Calculated properties

| formula | symmetry | case | method | remark | result | lab value |
|---|---|---|---|---|---|---|
| Tl3Ba2NpS6 | C2/m | - | r2SCAN+rVV10 | - | formation energy -1.44 eV/atom | - |
| Hg2U | No. 191 | (0001) biaxial strain, ε = +2.4% | r²SCAN | doubtful | wavenumber of the lowest-lying optical phonon at the Brillouin zone centre (negative if imaginary) 47.71 cm-1 | - |
| largely disordered La3W–amorphous HfO2 interface | - | - | r2SCAN with HSE06 band edges | a learned potential made the glass; doubtful | E_F − E_v at the interface 4.581 eV | - |
| NbV6Mo12 | P-1 | - | r²SCAN | - | ⟨V_Bader⟩(Nb) 15.1 Å3; ⟨V_Bader⟩(V) 11.2 Å3; ⟨V_Bader⟩(Mo) 16.8 Å3 | - |
| MgZrRh2 | Fm-3m | - | r²SCAN | metallic, and in good metals electrons carry most of the heat | bulk-to-shear modulus ratio 2.31; longitudinal wave velocity 5.58 km s⁻¹; transverse wave speed c_T 2.92 km s⁻¹; mean acoustic wave velocity 3.27 km s⁻¹; θ_Debye 385 K; lower limit of lattice thermal conductivity 1.0 W m⁻¹ K⁻¹ | - |
| indium(III) chloride | No. 12 | - | r2SCAN0 | - | calculated smallest direct band-gap energy E_g,dir 6.36 eV | - |
| Yb4Ir7As6 | Im-3m | - | r²SCAN | - | formation energy -0.83 eV/atom | - |
| Si3N4(10-10) [P31c] grown on Zr3GeO8(101) [I-42m] | - | - | r2SCAN+rVV10 | - | ideal work of separation (W_sep) 2.57 J m-2; d_min (film–substrate) 1.58 angstrom; interface dipole 0.73 eV | - |
| Sr2MgPd3Zn4 | P-4m2 | - | r²SCAN | - | cell volume per atom 20.4 Å³/atom | - |
| IST | No. 164 | (10-10)-oriented surface, t_film = 14.9 Å | r²SCAN | - | surface formation energy 0.42 J m-2 | - |
| beta-lithium sodium sulfate | - | - | r²SCAN | - | ε_∞ 2.25; ε_ionic 4.05; n 1.50; birefringence Δn 0.006; sub-bandgap reflectance 0.040; electronic polarizability α_e 5.74 Å³ per formula unit | refractive index 1.495 (powder, at 589 nm, along c, grain immersion in white light) |
| CuRhLa4 | No. 11 | - | r²SCAN | - | elastic stiffness constant C44 16.4 GPa; elastic stiffness constant C55 17.8 GPa; elastic stiffness constant C66 9.5 GPa; elastic stiffness constant C15 -7.8 GPa; elastic stiffness constant C25 0.0 GPa; elastic stiffness constant C35 -1.1 GPa | - |
| CaP2N4 | No. 9 | electrons as charge carriers | r2SCAN with spin–orbit coupling | - | S at carrier concentration 1e+18 cm⁻³ and T = 600 K -682 uV/K; S at carrier concentration 1e+19 cm⁻³ and T = 600 K -485 uV/K; S at carrier concentration 1e+20 cm⁻³ and T = 600 K -298 uV/K; S at carrier concentration 1e+21 cm⁻³ and T = 600 K -149 uV/K | - |
| Ru2CsAs2 | No. 139 | - | r²SCAN | - | imaginary part of the interband dielectric function at 3 eV 9.6; imaginary part of the interband dielectric function at 5 eV 4.1 | - |
| WCu2O4 | No. 2 | (01-1)-oriented surface, terminated by a half layer of Cu, with O beneath, from the bulk band edges | r²SCAN | - | valence band maximum below the vacuum level 5.56 eV | - |
| GeSb4Se7 | P-3m1 | - | r2SCAN+rVV10 | - | shear modulus 24 GPa; Young's modulus (Y) 60 GPa | - |